First-principles data

Calculations on ZrZn2 (P63/mmc) with DFT (r2SCAN) yield a quadrupole coupling size (Zn) of 11.8 MHz and a highest NQR line (Zn) of 3.55 MHz. Calculations on Al2Au7Ag (I4/mmm, #139) with DFT (r2SCAN) yield a plasma frequency of 7.07 eV, a rms Fermi velocity of 11.2 ×10⁵ m/s, a resistivity times mean free path of 11.5 ×10⁻¹⁶ Ω m², a lowest plasma frequency of 7.03 eV, a highest plasma frequency of 7.14 eV and a resistivity times mean free path along best axis of 11.3 ×10⁻¹⁶ Ω m². Calculations on BiSbO4 (I41/amd, #141) with PET-MAD-S 1.6 (machine-learned potential) yield a volume of 16 Å³/atom. When BiSbO4 (C2/c) is measured, the volume is 12.86 Å³/atom (293 K, diffraction). Calculations on Cs4Si2AsP3 (Cm, #8) with hybrid DFT (HSE06) yield a calculated band gap of 1.9 eV. With r2SCAN+rVV10 shifted to the HSE06 gap, we obtain for BiPb2NaBr8 (P2/m, #10) a refractive index at long wavelengths of 2.17, an electronic permittivity of 4.69, a refractive index at 589 nm of 2.30, a birefringence at long wavelengths of 0.012, a birefringence at 589 nm of 0.020 and a Abbe number of 11. With DFT (r2SCAN), we obtain for Pd3RhLa2Si4 (P-4m2, #115) a resistivity times mean free path along worst axis of 70.5 ×10⁻¹⁶ Ω m². Calculations on Sc2Te3 (Fddd, #70) with r2SCAN+rVV10 yield an energy of formation of -1.4 eV/atom. Calculations on Al2HgGeI8 (C2/m, #12) with r2SCAN+rVV10 yield a nearest neighbours (Al–I) of 2.50 Å, a nearest neighbours (Ge–I) of 3.01 Å and a nearest neighbours (Hg–I) of 3.75 Å. With DFT (r2SCAN), we obtain for Mg2Sr3Ba2 (Cmmm, #65) a cohesive energy of 1.85 eV/atom and a density of 2.86 g/cm³. Calculations on CaS3 (Aea2, #41) with WC yield an energy of formation of -1.0 eV/atom. Calculations on Ga2RuLa6 (P-62m, #189) with DFT (r2SCAN) yield a states at the Fermi level of 0.93 per eV per atom. With DFT (r2SCAN), we obtain for PdRuY4 (C2/c, #15) a quadrupole coupling size (Pd) of 131 MHz and a highest NQR line (Pd) of 37.8 MHz. Calculations on CdCuNaSe2 (P2/c, #13) with DFT (r2SCAN) yield a volume of 24 Å³/atom. With DFT (r2SCAN), we obtain for Ru2UGd (P4/mmm, #123) an energy of formation of -0.3 eV/atom. Calculations on Pd4Y4Lu3 (I4/mmm, #139) with DFT (r2SCAN) yield a bulk modulus of 71 GPa. With DFT (r2SCAN), we obtain for Hf2TiFe2Pd2As4 (Pm) a resistivity times mean free path along worst axis of 197 ×10⁻¹⁶ Ω m² and a spin polarisation of current of -32 %.